## Ba6BiP3 (P21/m, no. 11)
HSE06+SOC results
intrinsic conductivity normalised by the scattering time τ along the axis of highest σ at 600 K: 0.0062 ×10¹⁸ per Ω m s
intrinsic conductivity normalised by the scattering time τ along the axis of highest σ at 900 K: 0.14 ×10¹⁸ per Ω m s
intrinsic conductivity per relaxation time σ/τ at 600 K along the second most conductive axis: 0.0014 ×10¹⁸ per Ω m s
intrinsic conductivity per relaxation time σ/τ at 900 K along the second most conductive axis: 0.025 ×10¹⁸ per Ω m s
σ3/τ (undoped, 600 K): 0.0010 ×10¹⁸ per Ω m s
σ3/τ (undoped, 900 K): 0.018 ×10¹⁸ per Ω m s

## KNaAgF6 (C2)
r²SCAN results
magnetic moment: 0.11 μ_B/atom

## Ta4NbMo2C7 (Cm, no. 8), Mn_Mo defect (site 1 of 2), 1 of 6 replaced
PBEsol+DMFT results
max. long-lived d moment (PM state): 2.765 Bohr magnetons
highest instantaneous on-site magnetic moment of the d electrons: 3.128 Bohr magnetons

## a-B0.337C0.663:H (5 at.% H, density 2.732 g/cm³)
r2SCAN+rVV10 results
remark: a learned potential made the glass; the glass is under strong stress; this method failed its lab check; its conductivities tend to be low
κAF(600 K): 2.85 W m⁻¹ K⁻¹

## BiCuNiS3 (P212121, no. 19)
r²SCAN results
average vibrational frequency of the bismuth atoms: 75 cm⁻¹
average vibrational frequency of the copper atoms: 127 cm⁻¹
average vibrational frequency of the nickel atoms: 199 cm⁻¹
average vibrational frequency of the sulfur atoms: 270 cm⁻¹

## KAgS2 (C2/c, no. 15)
r2SCAN+rVV10 results
volume per atom: 25.9 A^3/atom

## HfTi3C2As2 (P3m1, no. 156), (11-20) surface, slab thickness = 8.0 Å
TM results
DOS within ~0.2 eV of EF: 0.401 states/eV per atom

## CuAu-ordered Ga2SbAs (P-4m2), holes
r2SCAN+SOC results
remark: The undoped crystal's own electrons and holes change the coefficient by 10 μV/K or more up to 10¹⁹ per cm³ at 600 K and up to 10¹⁹ at 900 K, and the second set's often at heavier doping and lower temperature too. Those values, of which some even have their sign reversed, hang on the gap, and on giving electrons and holes the same relaxation time. r2SCAN usually makes a gap too narrow. HSE06 gives these bands a gap of 0.47 eV
thermopower at 300 K for a doping level of 1e+18 cm⁻³: 326 uV/K
thermopower at 300 K for a doping level of 1e+19 cm⁻³: 184 uV/K
thermopower at 300 K for a doping level of 1e+20 cm⁻³: 78 uV/K

## CuTi(PO4)2 (P21/m, no. 11)
r2SCAN+U results
Bader volume averaged over Cu sites: 9.8 Å³
Bader volume averaged over Ti sites: 7.1 Å³
Bader volume averaged over P sites: 2.7 Å³
Bader volume averaged over O sites: 14.7 Å³

## magnesium fluoride (Cmce, no. 64)
PET-MAD-S 1.6+D3(BJ) (machine-learned potential) results
volume per atom: 11.7 A^3/atom
measured: MgF2 (P42/mnm): volume = 10.87 Å³/atom (diffraction)

## chopinite magnesium phosphate (P21/c, no. 14), hole carriers
HSE06+SOC results
remark: The holes are so heavy that they may hop rather than move in bands, which the calculation assumes
maximum power factor per unit relaxation time (PF/τ) at 300 K: 15 ×10¹⁰ W/(m K² s)
maximum power factor per unit relaxation time (PF/τ) at 600 K: 18 ×10¹⁰ W/(m K² s)
maximum power factor per unit relaxation time (PF/τ) at 900 K: 18 ×10¹⁰ W/(m K² s)

## Tl2CdSnBr6 (R3, no. 146)
r2SCAN+rVV10 results
electric field gradient Vzz at Cd: 1.03 ×10²¹ V/m²
η of the EFG at Cd: 0.00
electric field gradient Vzz at Sn: 1.40 ×10²¹ V/m²
η of the EFG at Sn: 0.00

## W2Cu3Ga8 (I-43d, no. 220)
r²SCAN results
shortest Cu–Ga bond length: 2.55 Å
shortest W–Ga bond length: 2.56 Å

## Ta5RhPt4 (P4/mmm)
r²SCAN results
reflectivity (450 nm): 56 %
reflectivity (550 nm): 60 %
reflectivity (633 nm): 61 %
reflectivity (650 nm): 61 %

## RbCoSbF6 (P3, no. 143)
r2SCAN+U results
magnitude of the Co quadrupole coupling constant: 93.2 MHz
highest pure quadrupole resonance frequency of cobalt: 20.0 MHz
electric field gradient Vzz at Sb: -19.8 ×10²¹ V/m²
η of the EFG at Sb: 0.00
magnitude of the Sb quadrupole coupling constant: 260 MHz
highest pure quadrupole resonance frequency of antimony: 77.9 MHz

## AlBAs2 (R3m, no. 160), -3% strain applied along the [1-100] axis
r²SCAN results
softest optical mode frequency at q = 0 (negative if unstable): 93.34 cm⁻¹

## tungsten diboride (R-3m, no. 166)
r²SCAN results
W 5d orbital occupancy per atom: 4.9
tungsten 5d band centre (filled states only, Fermi level at zero): -4.36 eV
B 2p orbital occupancy per atom: 2.5
boron 2p band centre (filled states only, Fermi level at zero): -6.21 eV

## Hf2Ni4ZnAl (P-3m1, no. 164)
SevenNet-0 (machine-learned potential) results
formation energy from the elements: -0.55 eV atom⁻¹

## Cr2V4Se9 (C2/c)
r²SCAN results
shortest V–Se bond length: 2.49 Å
shortest Cr–Se bond length: 2.52 Å

## Ag3Zn4 (Immm, no. 71)
r²SCAN results
unscreened plasma frequency: 8.81 eV
root-mean-square Fermi velocity: 14.2 ×10⁵ m/s
product of electrical resistivity ρ and carrier mean free path λ: 9.17 ×10⁻¹⁶ Ω m²
ħω_p,min: 8.19 eV
Drude plasma energy (maximum over directions): 9.26 eV
product of resistivity and electron mean free path along the most favourable axis: 8.47 ×10⁻¹⁶ Ω m²

## amorphous ZrO2 with a Ru3Sb overlayer
r²SCAN results
remark: a learned potential made the glass
vacuum work function of the separated metal slab: 4.472 eV
unrelaxed work of adhesion: 0.410 J m⁻²

## orthorhombic Sr2ScGaO5
r²SCAN results
C11: 191 GPa
C12: 86.2 GPa
C13: 67.8 GPa
C22: 226 GPa
C23: 81.2 GPa
C33: 223 GPa

## Cu2AlBS4 (I-4, no. 82), Si_B defect, growth conditions giving the lowest defect formation energy
r2SCAN with HSE06 band edges results
formation energy (EF = Eg/2): 1.26 eV

## (ClO2)RuF6 (P2/c, no. 13)
r2SCAN+rVV10 results
energy above hull (E_hull): 0.0 meV per atom
cohesion energy: 3.24 eV atom⁻¹
mass per unit volume: 3.45 g/cm³